One iron and one tellurium atom with their lattice sites swapped in trirutile Fe₂O₆Te (charge: 0) was studied in r²SCAN+U, where its formation energy of a close antisite pair equals 1.79 eV.

Within PBEsol, tetragonal B₂CNi₂Y in I4/mmm (+2.4% biaxial strain in the (100) plane) is found to have a density of electronic states g(E) within roughly 0.2 eV on either side of the Fermi level of 0.520 states/eV per atom, a direction-averaged Drude plasma frequency of 4.508 eV, a direction-averaged ρλ of 10.30 10⁻¹⁶ Ω m², a strain energy of 9.907 meV per atom and an average in-plane stress (tensile positive) of 6.177 GPa. Experiment gives unstrained B2CNi2Y (I4/mmm) a plasma energy of 4.25 eV (reflectance and EELS).

Within r2SCAN, rhombohedral Ru₃Y₂Zn in R3̄m is found to have a magnetization of 0.19 T and a spin polarization at the Fermi level of -1 %.

Within r2SCAN, amorphous Mo-N-Zn (24 at.% N and 19 at.% Zn, balance Mo) (remark: a learned potential made the glass; this method failed its lab check) is found to have a total thermal conductivity (T = 100 K) of 1.76 W/m·K, a total thermal conductivity (T = 150 K) of 2.48 W/m·K, a total thermal conductivity (T = 200 K) of 3.15 W/m·K, a total thermal conductivity (T = 250 K) of 3.80 W/m·K, a total thermal conductivity (T = 400 K) of 5.72 W/m·K and a total thermal conductivity (T = 500 K) of 7.02 W/m·K.

GaAl3Sb4 in P-43m was studied in r²SCAN+rVV10, where its slope of ω(P) for the highest-energy phonon equals 6.2 cm-1/GPa, its mode Grüneisen parameter of the highest-frequency phonon equals 1.06, its minimum mode Grüneisen parameter for frequencies at or above 50 cm-1 equals -2.0 and its bulk modulus of elasticity equals 57 GPa.

monoclinic Pt₂Zn in P2/m was studied in r2SCAN, where its unscreened free-carrier plasma energy ħω_p equals 6.33 eV, its smallest principal Drude plasma energy ħω_p equals 5.44 eV, its lowest bulk plasmon energy equals 20.79 eV, its plasmonic quality factor −ε_1/ε_2 at 633 nm equals 0.41, its percentage of solar radiation absorbed by an opaque slab equals 31 % and its T_lum (film thickness 10 nm) equals 23 %.

Within rigid-ion Morse (force field), orthorhombic ordered Ca₂Sn₀.₅Si₀.₅O₄ in Cmmm (remark: without LO-TO splitting) is found to have an ω_max(Γ) of 976 cm⁻¹.

tetragonal MnNi₂Rh in P4/mmm was studied in r2SCAN, where its abs(C_Q) for Ni equals 3.96 MHz, its Ni NQR frequency ν_NQR (highest line) equals 1.99 MHz, its rhodium electric field gradient (V_zz) equals -3.30 ×10²¹ V/m² and its Rh quadrupolar asymmetry parameter η_Q equals 0.00.